Computed values

Y3LuCo4 (Cm), at 5 GPa by DFT-r2SCAN -> volume 18.6 Å³ per atom
Ag2ZnSiO4 (I-4) by SevenNet-0 (machine-learned potential) -> volume 13.5 Å³ per atom [experiment: Ag2ZnSiO4 (Pc): volume 12.98 Å³/atom (diffraction)]
Y2TiRh4As3 (P-4m2) by DFT-r2SCAN -> volume 17.5 Å³ per atom
monoclinic PuVCl₅ (#11) by r²SCAN+U+rVV10 -> volume 25.7 Å³ per atom
Ce2Zn5Sn (Cmcm) by DFT-r2SCAN -> volume 20.9 Å³ per atom [experiment: volume 21.32 Å³/atom (200 K, diffraction)]
orthorhombic Ga₂TaSbO₈ (#65) by DFT-r2SCAN -> volume 10.9 Å³ per atom
K7Tl3Hg9MoS20 (C2) by r²SCAN+rVV10 -> volume 27.1 Å³ per atom
cubic ScZrIr₂ (#225) by AM05 -> volume 16.9 Å³ per atom
Ba4Mo3O10 (I4/mmm) by r²SCAN+U -> volume 14.6 Å³ per atom
Rb10Ca2O7 (P1) by DFT-r2SCAN -> volume 24.6 Å³ per atom
orthorhombic MoRu₇ (#35) by GFN1-xTB (tight binding) -> volume 14.7 Å³ per atom
rhombohedral Bi₂MgTe₄ (#166) by r²SCAN+rVV10 -> volume 32.6 Å³ per atom
trigonal Sn₄Zn₄S₇Se (#156) by r²SCAN+rVV10 -> volume 25.8 Å³ per atom
rhombohedral Ba₄In₃ (#166) by DFT-r2SCAN -> volume 44.1 Å³ per atom
tetragonal Fe₅Ni₄ (#139) by DFT-r2SCAN -> volume 11.3 Å³ per atom
Eu3S4 (I-43d) by DFT-PBE -> volume 22.5 Å³ per atom [experiment: volume 22.14 Å³/atom (diffraction)]